Simulation summary

r2SCAN run on tetragonal Nb₂Te (#129) finished: superconducting temperature at other mu star (0.10) = 12 K, superconducting temperature at other mu star (0.16) = 8.0 K
r²SCAN+rVV10 run on defect chalcopyrite cadmium indium telluride (#82) finished: volume = 35.3 Å³ per atom [lab value: volume 34.10 Å³/atom (diffraction)]
r2SCAN run on La2HgGe2 (P4/mbm) finished: field gradient Vzz (La) = 9.77 ×10²¹ V/m², field gradient's asymmetry (La) = 0.48, quadrupole coupling size (La) = 48.7 MHz, highest NQR line (La) = 10.2 MHz, field gradient Vzz (Ge) = -12.2 ×10²¹ V/m²
WC run on tetragonal VGeO₄ (#109) finished: net moment = 0.17 μB per atom
r2SCAN run on Ba3ScInSb4 (Pmn21) finished: calculated least direct gap = 0.75 eV
PET-OMat-S (machine-learned potential) run on monoclinic Zn₃MgHg₂S₆ (#8), +6.75% [001]/[010] shear strain finished: lowest optical phonon at the zone centre (negative if imaginary) = 22.18 cm⁻¹
r2SCAN run on Ba3Ti2S7 (I4/mmm), (101) surface, ending in half a plane of Ba over S finished: surface energy = 0.50 J/m²
r²SCAN+SOC run on tetragonal TaZr₂Si₂ (#127), (100) surface plane, 13.7 Å thick film finished: density of states within about 0.2 eV of the Fermi level = 0.713 states/eV per atom
r²SCAN+rVV10 shifted to the HSE06 gap run on monoclinic C₁₄H₁₀ClN₃Pt (#15) finished: refractive index at 589 nm (at 39° from c) = 1.66, refractive index at 589 nm (along b) = 2.29, refractive index at 589 nm (at 29° from a) = 2.69
r²SCAN with HSE06 band edges run on a-SiO₂ with an Ag₃Ir overlayer (remark: a learned potential made the glass; doubtful) finished: hole barrier = 5.25 eV
r2SCAN run on tetragonal Ru₅WSi₄ (#123) finished: bulk modulus = 293 GPa
r2SCAN run on orthorhombic AlCuRu₂ (#47), same cell size and shape as Pt₂CuAl finished: mean distance to the nearest neighbour = 2.633 Å, mean distance from the Ru site to its 12 nearest neighbours = 2.703 Å
HSE06 run on rhombohedral ZnSc₃Ca₃S₈ (#166), phosphorus dopant on a sulfur site (P_S) (6-fold site), 1 of 16 replaced finished: density of states within about 0.4 eV of the Fermi level = 0.147 states/eV per atom
r²SCAN+rVV10 run on trigonal Pt₂PaCsSb₂ (#164), Sb-121 Mossbauer data finished: isomer shift against InSb (Sb) = 1.05 mm/s, quadrupole coupling (Sb) = 4.90 mm/s, field gradient Vzz (Sb) = -11.2 ×10²¹ V/m², field gradient's asymmetry (Sb) = 0.00
r²SCAN+rVV10 run on tetragonal InCu₂BaSe₄ (#121) finished: bulk modulus = 53 GPa
HSEsol run on NaCa7Sn4Se16 (C2/m) finished: density = 4.33 g/cm³, energy above competing phases = 87 meV/atom